WV2O6 in P42/mnm by r2SCAN => atomic volume 11 Å³/atom [experimental value: volume 10.55 Å³/atom (diffraction)]